{"formula": "SbAsTe3", "sg": "Pnma", "case": "sheet, 2 layers", "xc": "r²SCAN+D3(BJ)-ATM", "computed smallest direct gap [eV]": 0.977}
{"formula": "carbon dioxide (CO2)", "sg": "No. 167", "case": "at a pressure of 2 GPa", "xc": "PET-OMAD-S+D3(BJ) (machine-learned potential)", "remark": "without LO-TO splitting", "highest zone-center phonon frequency [cm-1]": 2394, "experiment": "CO2 (alpha-CO2 (cubic), Pa-3): highest zone-centre phonon = 2344 cm⁻¹ (film, 65 K, infrared transmission spectroscopy)"}
{"formula": "YNiP", "sg": "No. 194", "xc": "r²SCAN", "field gradient Vzz (P) [×10²¹ V/m²]": 0.37, "field gradient's asymmetry (P)": 0.00}
{"formula": "CaRhNiGe2", "sg": "No. 119", "case": "lattice parameters set to CaRhNiSi2 values", "xc": "GGA-PBEsol", "density of states within about 0.2 eV of the Fermi level [states/eV per atom]": 0.576}
{"formula": "gamma-Ca2SiO4", "sg": "Pnma", "xc": "r²SCAN", "elastic constant (C44) [GPa]": 66.3, "elastic constant (C55) [GPa]": 62.8, "elastic constant (C66) [GPa]": 49.8}
{"formula": "RuRh4Ga5", "sg": "No. 123", "xc": "r²SCAN", "shear modulus [GPa]": 89.9, "Young's modulus [GPa]": 237, "Poisson ratio": 0.32, "density [g/cm³]": 10.6, "hydrostatic bulk modulus [GPa]": 213, "universal anisotropy index": 0.01}
{"formula": "La5MgAl3", "sg": "No. 193", "xc": "r²SCAN", "density [g/cm³]": 4.98}
{"formula": "RaYCuCoO5", "sg": "No. 129", "xc": "r²SCAN+U", "electrons per atom (filled shells, Y 4d)": 1.2, "band centre from the valence band top (filled shells, Y 4d) [eV]": -3.09, "electrons per atom (filled shells, Cu 3d)": 9.2, "band centre from the valence band top (filled shells, Cu 3d) [eV]": -3.66, "electrons per atom (filled shells, Co 3d)": 6.9, "band centre from the valence band top (filled shells, Co 3d) [eV]": -4.45}
{"formula": "RbYCuCl5", "sg": "No. 15", "xc": "r²SCAN+rVV10 shifted to the HSE06 gap", "refractive index at 589 nm (at 26° from c)": 1.73, "refractive index at 589 nm (at 47° from a)": 1.78, "refractive index at 589 nm (along b)": 1.79}
{"formula": "CuTe2I", "sg": "No. 14", "xc": "r²SCAN+SOC", "valence spin splitting [meV]": 0.00, "valence spin splitting coefficient α [eV Å]": 0.00, "conduction spin splitting [meV]": 0.00, "conduction spin splitting coefficient α [eV Å]": 0.00}
{"formula": "Mn4Fe3Ni", "sg": "No. 139", "xc": "HSE12s", "net magnetic moment [μB/atom]": 3.0}
{"formula": "Ca3Au4In2", "sg": "No. 12", "xc": "r²SCAN", "shear modulus [GPa]": 17.3, "Young's modulus [GPa]": 47.4, "Poisson ratio": 0.37, "density [g/cm³]": 8.82, "hydrostatic bulk modulus [GPa]": 52.9, "universal anisotropy index": 2.1}